The element H has an atomic electron affinity of 0.75 eV. He has no positive atomic electron affinity: its atomic anion is unbound. What is the atomic electron affinity of Li? It is 0.62 eV. The atomic electron affinity of Be is not positive, as its atom forms no stable anion.